First-principles data

Mn4IrPt2Ga [I-4m2]; r2SCAN; volume per atom: 14.4 Å³ per atom
YPd2B2C [I4/mmm]; r2SCAN; volume per atom: 12.7 Å³ per atom
Sr₅Cd₃ [I4/mcm]; r²SCANh; volume per atom: 39.9 Å³ per atom [measured: volume = 39.42 Å³/atom (diffraction)]
Fe₅Co [P2/m]; PBEsol; volume per atom: 11.0 Å³ per atom
GdCuO₂ [P6₃/mmc]; r2SCAN; volume per atom: 16.0 Å³ per atom
C20H16Cl4Cu4As4 [P-1]; rVV10; volume per atom: 12.9 Å³ per atom
Sc₃SnC [Pm3̄m]; r2SCAN; volume per atom: 18.5 Å³ per atom
NaBa₂AgH₆ [Fm3̄m]; r2SCAN; volume per atom: 14.7 Å³ per atom